Simulation summary

Crystal & Space group & System & Method & Remark & Result & lab value \\
\hline
SrBa$_2$SbN & P4/mmm & - & r²SCAN+rVV10 & - & mean Bader atomic volume of barium 28.3 Å3; mean Bader atomic volume of strontium 21.5 Å3; mean Bader atomic volume of antimony 57.9 Å3; mean Bader atomic volume of nitrogen 20.1 Å3 & - \\
Ga$_3$Zn$_3$Ti & R-3m & - & r2SCAN & - & electron occupation of the 4p subshell per gallium atom 2.5; gallium 4p band centre (filled states only, Fermi level at zero) -3.72 eV & - \\
Bi$_2$FeO$_7$Se$_2$Cl$_3$ & P2$_1$/m & - & r²SCAN+U+rVV10 & - & iron electric field gradient (V$_{zz}$) -3.82 ×10²¹ V/m²; EFG asymmetry parameter η at the Fe site 0.65 & - \\
TiO$_7$I$_2$ & Cmc2$_1$ & - & r²SCAN and r²SCAN+rVV10 & - & static ε$_r$ 15.9 & - \\
VLi$_2$O$_2$F & C2/m & - & r²SCAN+U & - & mean Bader atomic volume of lithium 2.9 Å3; mean Bader atomic volume of vanadium 7.6 Å3; mean Bader atomic volume of oxygen 12.4 Å3; mean Bader atomic volume of fluorine 13.9 Å3 & - \\
Ti4CoBi2 & I4/mcm & - & r2SCAN & - & pressure derivative of the highest mode frequency 5.0 cm-1/GPa; Grüneisen parameter γ$_i$ of the highest-wavenumber mode 1.22; minimum mode Grüneisen parameter for frequencies at or above 50 cm-1 0.8; B$_0$ 85 GPa & - \\
Mo$_8$ZrMn$_7$Sr$_{16}$O$_{48}$ & P-1 & - & r²SCAN+U & - & formation energy -2.71 eV per atom & - \\
PdNi$_7$Si$_8$ & P-1 & - & r2SCAN & - & mean Bader atomic volume of nickel 12.1 Å3; mean Bader atomic volume of palladium 16.5 Å3; mean Bader atomic volume of silicon 11.9 Å3 & - \\
NbB2 & I41/amd & - & r2SCAN & - & unscreened intraband plasma energy 8.23 eV; lowest bare plasma energy over all polarisations 7.89 eV; lowest plasmon energy 23.88 eV; plasmonic FOM (−Re ε/Im ε) at 633 nm 1.6; solar energy absorption of an opaque layer 23 %; light transmittance τ$_v$ of a 10 nm layer 29 % & - \\
Ga$_6$PdY & P4/mmm & - & SevenNet-l3i5 (machine-learned potential) & - & minimum optical phonon frequency ω$_{min}$ at the Γ point (imaginary modes negative) -55.19 cm⁻¹ & - \\
Co5AlO8 & R-3m & at 300 K & r²SCAN+U & - & phonon thermal conductivity 54 W/(m K); isotopically pure lattice thermal conductivity 54 W/(m K); lattice thermal conductivity at a grain size of 100 nm 22 W/(m K); lattice thermal diffusivity α$_L$ 18 mm²/s; isochoric heat capacity per unit volume 3.02 MJ/(m³ K); anharmonic phonon line width in % of frequency (heat-capacity-weighted average) 0.42 & - \\
ZnAuPt$_2$ & R-3m & - & r2SCAN & - & mean Bader atomic volume of platinum 17.2 Å3; mean Bader atomic volume of gold 16.8 Å3; mean Bader atomic volume of zinc 10.4 Å3 & - \\
AlGaCoO$_4$ & P4$_1$ & - & r²SCAN+U & without LO-TO splitting & highest Γ-point phonon frequency 748 cm⁻¹ & - \\
Cu3Nb2O8 & P-1 & - & r²SCAN+U & - & calculated density 5.59 g cm⁻³; formation energy ΔE$_{cp}$ relative to the most competing phases 16 meV atom⁻¹ & - \\
6H-Ta$_2$SrBa$_3$O$_9$ & - & - & r2SCAN & - & strontium electric field gradient (V$_{zz}$) -4.63 ×10²¹ V/m²; EFG asymmetry parameter η at the Sr site 0.00; Sr quadrupolar coupling constant C$_Q$ (absolute value) 34.2 MHz; highest zero-field quadrupole resonance frequency of the Sr nuclei 5.70 MHz; tantalum electric field gradient (V$_{zz}$) 14.4 ×10²¹ V/m²; EFG asymmetry parameter η at the Ta site 0.00 & - \\
La4V5Si4O22 & C2/m & - & r2SCAN & - & first-neighbor distance r(Si–O) 1.59 angstrom; first-neighbor distance r(V–O) 1.96 angstrom; first-neighbor distance r(La–O) 2.43 angstrom & - \\
RhPtMo$_2$ & P4/mmm & - & BEEF-vdW & - & formation energy -0.22 eV per atom & - \\
ZrTi2Sb & Cmcm & - & r2SCAN & The state that began with all its spins parallel has moments of quite other sizes, and lies 28 meV per spin above this order in r2SCAN, which is far less than in the model. So its spins don't follow the model, and none of these values can be relied on & antiferromagnetic transition temperature 179 K; MFA critical temperature T$_c$ 447 K; paramagnetic Curie temperature θ$_p$ -259 K & - \\
MnNb(PO4)2 & P21/m & - & r²SCAN+U & - & N$_v$ at 300 K 4.4e+20 per cm³; energy separation to the next valence band of the same spin 0.00 eV; energy separation between the spin-up and spin-down valence-band maxima 1.42 eV & - \\
amorphous O$_{62.5}$Al$_{25}$Si$_{12.5}$ & - & - & r²SCAN+rVV10 & a learned potential made the glass & mass density (ρ) 2.97 g cm⁻³ & - \\
TaRbOBr$_2$Cl$_2$ & C2 & - & r²SCAN+rVV10 & - & m$_h$* along b 0.64 m_e; hole effective mass along the a axis 2.6 m_e; out-of-plane hole effective mass (⊥ ab) 10 m_e & - \\
pyrochlore Ti$_2$Tm$_2$O$_7$ & - & - & r2SCAN & - & electronic dielectric constant 5.39; refractive index (RI) 2.32; birefringence δ 0.000; below-gap reflectance 0.158; α$_e$ 17.7 Å³ per formula unit & - \\
Rh$_5$Mg$_2$GeB$_2$ (210) surface & P4/mbm & top layer Rh$_2$B$_2$, then Rh & r2SCAN & - & workfunction 4.88 eV & - \\
SO2F2 & P41212 & - & r²SCAN+rVV10 & - & magnetic moment per atom 0.00 Bohr magnetons per atom & - \\
Cu$_2$TlKBr$_3$Cl & P1 & - & PBEsol & - & bulk modulus B 12 GPa & - \\
BrI2Pd & Pmmn & - & r²SCAN+rVV10 & - & electron occupation of the 4d subshell per palladium atom 8.9; palladium 4d band centre (filled states only, Fermi level at zero) -3.46 eV; electron occupation of the 5p subshell per iodine atom 5.1; iodine 5p band centre (filled states only, Fermi level at zero) -2.65 eV; electron occupation of the 4p subshell per bromine atom 5.2; bromine 4p band centre (filled states only, Fermi level at zero) -3.22 eV & - \\
Bi$_3$Pb$_5$ (122) surface & Amm2 & - & r²SCAN+rVV10 & - & surface energy per unit area 0.41 J m⁻² & - \\
InAg$_2$F$_6$ & P4$_2$/mnm & - & r2SCAN & - & electron occupation of the 4d subshell per silver atom 9.6; silver 4d band centre (filled states only, Fermi level at zero) -1.83 eV; electron occupation of the 5s subshell per indium atom 0.4; indium 5s band centre (filled states only, Fermi level at zero) -6.45 eV; electron occupation of the 5p subshell per indium atom 0.5; indium 5p band centre (filled states only, Fermi level at zero) -4.82 eV & - \\
ReWS$_2$Se$_2$ & P3m1 & - & mBEEF & - & average DOS within approximately ±0.2 eV of the Fermi level 0.630 states/eV per atom & - \\
dreyerite (VBiO$_4$) & - & absolute temperature 300 K & r2SCAN & - & phonon thermal conductivity 1.8 W/(m K); isotopically pure lattice thermal conductivity 1.8 W/(m K); lattice thermal conductivity at a grain size of 100 nm 1.6 W/(m K); lattice thermal diffusivity α$_L$ 0.82 mm²/s; isochoric heat capacity per unit volume 2.24 MJ/(m³ K); anharmonic phonon line width in % of frequency (heat-capacity-weighted average) 6.6 & VBiO4 (C2/c): thermal conductivity 1.74 W/(m K) (polycrystal, 96% dense, 295 K, laser flash diffusivity with DSC heat capacity) \\
In$_4$TlI$_5$ & R-3m & - & LAK & doubtful & orientationally averaged effective hole mass (harmonic average) 0.324 m_e & - \\
Sn$_2$CaS$_5$ & Pmmn & - & HSE06 & - & calculated smallest direct gap 2.20 eV; calculated band gap with SOC 2.19 eV; calculated min. direct gap (incl. SOC) 2.19 eV & - \\